Compound; Symmetry; Theory; Result; experimental value
SrSi2O2; P-3m1, No. 164; r2SCAN; "shear modulus μ 53 GPa; tensile modulus 132 GPa"; -
MgHg2CdTe4; I-42m; r²SCAN+rVV10; "shear modulus μ 13 GPa; tensile modulus 36 GPa"; -
potassium metaantimonate; Fd-3m, No. 227; r2SCAN; "shear modulus μ 83.0 GPa; tensile modulus 206 GPa; ν 0.24; crystal density 4.81 g/cc; K 132 GPa; universal anisotropy index (5G_V/GR + KV/KR − 6) 0.22"; -
In3MoO7; P21, No. 4; r²SCAN+U; "shear modulus μ 71.2 GPa; tensile modulus 186 GPa; ν 0.31; crystal density 6.87 g/cc; K 157 GPa; universal anisotropy index (5G_V/GR + KV/KR − 6) 0.34"; -
Ca3Ni2; Cmmm, No. 65; r2SCAN; "shear modulus μ 20.1 GPa; tensile modulus 50.2 GPa; ν 0.25; crystal density 3.09 g/cc; K 33.0 GPa; universal anisotropy index (5G_V/GR + KV/KR − 6) 0.68"; -
ZrTiCu2; Fm-3m, No. 225; r2SCAN; "shear modulus μ 36.5 GPa; tensile modulus 100 GPa; ν 0.37; crystal density 6.92 g/cc; K 129 GPa; universal anisotropy index (5G_V/GR + KV/KR − 6) 0.26"; -
tetragonal zircon BiVO4; I41/amd; r2SCAN; "shear modulus μ 38 GPa; tensile modulus 103 GPa"; -
RhCu4Au3; I4/mmm, No. 139; r2SCAN; "shear modulus μ 46.0 GPa; tensile modulus 127 GPa; ν 0.38; crystal density 14 g/cc; K 170 GPa; universal anisotropy index (5G_V/GR + KV/KR − 6) 3.7"; -
W2Co3P; P63/mmc; r2SCAN; "shear modulus μ 181 GPa; tensile modulus 458 GPa"; -
GeV4S8; I-4m2, No. 119; r2SCAN; "shear modulus μ 46.1 GPa; tensile modulus 111 GPa; ν 0.21; crystal density 3.77 g/cc; K 63.7 GPa; universal anisotropy index (5G_V/GR + KV/KR − 6) 0.11"; "GeV4S8 (F-43m): bulk modulus = 105 GPa (give or take 4, at room temperature, by x-ray diffraction under pressure, on a powder); GeV4S8 (orthorhombic, Imm2): density = 3.953 g/cm³ (4 K, X-ray density)"
BaAg2Nb2O7; Imm2, No. 44; r2SCAN; "shear modulus μ 46.6 GPa; tensile modulus 124 GPa; ν 0.33; crystal density 6.23 g/cc; K 114 GPa; universal anisotropy index (5G_V/GR + KV/KR − 6) 1.0"; -
Ca7Rh2Au2; Imm2, No. 44; r2SCAN; "shear modulus μ 19.8 GPa; tensile modulus 51.5 GPa; ν 0.30; crystal density 5.01 g/cc; K 43.1 GPa; universal anisotropy index (5G_V/GR + KV/KR − 6) 0.54"; -
AgPd(IO3)3; P-1; r2SCAN; "shear modulus μ 9.6 GPa; tensile modulus 25.7 GPa; ν 0.34; crystal density 5.56 g/cc; K 25.1 GPa; universal anisotropy index (5G_V/GR + KV/KR − 6) 5.0"; -
RhPd3Pt2; P4/mmm, No. 123; r2SCAN; "shear modulus μ 72.5 GPa; tensile modulus 195 GPa; ν 0.35; crystal density 15.1 g/cc; K 211 GPa; universal anisotropy index (5G_V/GR + KV/KR − 6) 0.70"; -
CuPdSbSe3; P212121, No. 19; r2SCAN; "shear modulus μ 18.3 GPa; tensile modulus 47.8 GPa; ν 0.30; crystal density 6.38 g/cc; K 38.5 GPa; universal anisotropy index (5G_V/GR + KV/KR − 6) 0.75"; -
La5B2N6; C2/m, No. 12; r2SCAN; "shear modulus μ 72.2 GPa; tensile modulus 184 GPa; ν 0.27; crystal density 6.56 g/cc; K 134 GPa; universal anisotropy index (5G_V/GR + KV/KR − 6) 0.15"; La5B2N6 (monoclinic): density = 6.55 g/cm³ (X-ray density)